Computed values

compound & symmetry & system & theory & remark & result & expt. \\
\hline
Cd$_{5}$Se$_{4}$I$_{2}$ & P-4m2 & - & r2SCAN & - & high-frequency dielectric constant ε$_{∞}$ (r2SCAN) 5.59 & - \\
LiMgN & P3m1 & - & HSE06 & - & calculated band-gap energy 3.3 eV & LiMgN (alloy, Fm-3m): band gap = 3.3 eV \\
Ti2CS & P63/mmc & - & PBE & doubtful: it includes the strain energy of another functional's geometry & enthalpy of formation -1.3 eV per atom & - \\
Gd2Be2O5 & Cc & - & PBE & - & calculated E$_{g}$^dir 3.07 eV & - \\
AlTeI$_{7}$ & P-1 & - & r2SCAN+D4 & - & lattice energy (E$_{latt}$) 138.7 kJ mol⁻¹ & - \\
strontium monohydride (SrH) & P-3m1 & - & r2SCAN & - & enthalpy of formation -0.4 eV per atom & - \\
AuScGeTe$_{3}$ & R3m & - & r2SCAN+rVV10 & without LO-TO splitting & highest optical phonon frequency at Γ 242 cm-1 & - \\
calcite-type aluminium orthoborate & - & - & r2SCAN & - & cell volume per atom 8 Å³/atom & volume = 7.91 Å³/atom (diffraction) \\
Li2NiSi2 & R-3m & - & a learned potential, on a structure that the potential relaxed and DFT didn't & - & MLIP-relaxed volume (no DFT relaxation) 11.70 Å³/atom; E$_{f}$ (MLIP energy and geometry, not DFT-relaxed) -0.284 eV per atom; ΔE$_{MLIP}$ vs. competing phases (MLIP-relaxed, not DFT-relaxed) 73 meV/atom & - \\
IrAsSe & P213 & - & PET-OMAD-S (machine-learned potential) & - & cell volume per atom 17 Å³/atom & - \\
Mg$_{7}$Al$_{2}$O$_{10}$ & P2/m & - & r2SCANh & - & calculated E$_{g}$^dir 6.60 eV; crystal density 3.65 g/cm³; energy above the lowest-energy combination of other phases 38 meV/atom & - \\
YScS2 & R-3m & - & PBEsol with the coupling to phonons & - & γ 7.40 mJ/(mol K²) & - \\
Na3CuBr4 & P-43m & - & MACE-MPA-0 (machine-learned potential) & - & frequency of the lowest Γ-point optical mode (negative values denote imaginary frequencies) 29.20 cm-1 & - \\
MgAg$_{2}$In & Fm-3m & - & r2SCAN & - & crystal density 7.87 g/cm³; energy above the lowest-energy combination of other phases -9 meV/atom; cohesive energy 2.62 eV per atom; DOS at E$_{F}$ 0.20 per eV per atom & - \\
B3 aluminium arsenide & - & -0.8% biaxial strain in the (111) plane & GFN1-xTB (tight binding) & - & elastic strain energy 1.216 meV/atom; average in-plane stress (tensile positive) -1.109 GPa & - \\
LuIn$_{2}$AlO$_{6}$ & R3 & - & PBEsol & - & Voigt–Reuss–Hill shear modulus 74.95 GPa; aggregate Young's modulus Y (VRH) 196.1 GPa; elastic stiffness coefficient c$_{11}$ 313.3 GPa; elastic stiffness coefficient c$_{12}$ 155.8 GPa; elastic stiffness coefficient c$_{13}$ 106.2 GPa; elastic stiffness coefficient c$_{33}$ 216.3 GPa & - \\
AuZnGe & F-43m & - & LDA & - & magnetic moment 0.0 μB per atom & - \\
Ti$_{3}$SnB$_{4}$ & P-6m2 & - & phonons alone in PBEsol, at 300 K & - & electron MFP at 300 K 17.1 nm & - \\
Bi$_{2}$ScO$_{4}$Cl & P4/mmm & - & r2SCAN+rVV10 & - & magnetic moment 0.0 μB per atom & - \\
K2OsBr6 & Fm-3m & - & PBE & - & crystal density 4.25 g/cm³; energy above the lowest-energy combination of other phases -30 meV/atom; cohesive energy 2.93 eV per atom; DOS at E$_{F}$ 0.74 per eV per atom & - \\
NbMoN$_{2}$ & P3m1 & +1.5% shear strain between [1-100] and [0001] & revTPSS & - & calculated band-gap energy 0.0 eV & - \\
lanthanum copper oxyselenide (LaCuOSe) & P4/nmm & - & HSE06 & - & calculated E$_{g}$^dir 2.68 eV & band gap = 2.8 eV (ZrCuSiAs type) \\
LaAuSb2 & P4/nmm & - & r2SCAN+rVV10 & - & enthalpy of formation -0.7 eV per atom & - \\
Sb$_{4}$SSe$_{2}$Te$_{3}$ & Cm & +2% biaxial strain in the (001) plane & revPBE+D3(BJ) & doubtful: the gap is so narrow that the bands may be crossed or inverted & calculated direct band gap 0.157 eV & - \\
ordered SnS$_{1.5}$Se$_{0.5}$ & Cm & nanosheet, 2 layers & PBEsol+D3(BJ) & - & direction-averaged hole mass m$_{h}$ (harmonic mean) 0.435 mₑ & - \\
SrMgSn$_{3}$ & I4mm & - & r2SCAN & - & solar absorptance of a flat surface 39 %; Q$_{LSP}$ (−ε′/ε″) at 300 nm 0.94; reflectance at 300 nm 66 %; luminous transmittance in daylight (10 nm film) 20 % & - \\
D022 NbAl3 & I4/mmm & - & PET-MAD-S 1.6 (machine-learned potential) & - & frequency of the lowest Γ-point optical mode (negative values denote imaginary frequencies) 184.1 cm-1 & - \\
ordered Hf$_{0.5}$Zr$_{0.5}$O$_{2}$(010) slab & Pc & 15.7 Å film & PBEsol & - & E$_{vac}$ − E$_{VBM}$ 7.3 eV & - \\
ScGaAl2N4 & P-42m & +2.4% biaxial strain in the (001) plane & PBEsol & - & (001) out-of-plane strain -3.194 % & - \\
InGaSeTe & Cm & nanosheet, 1 layer & PBE+D3(BJ) & - & cleaving energy 0.3 J m⁻² & - \\
alpha-NaFeO2 & R-3m & neutral O vacancy, O-rich & r2SCAN+U & - & E$_{f}$ 4.4 eV & - \\
Ba$_{2}$NiPdO$_{6}$ & P-3m1 & - & r2SCAN+U & - & cell volume per atom 14 Å³/atom & - \\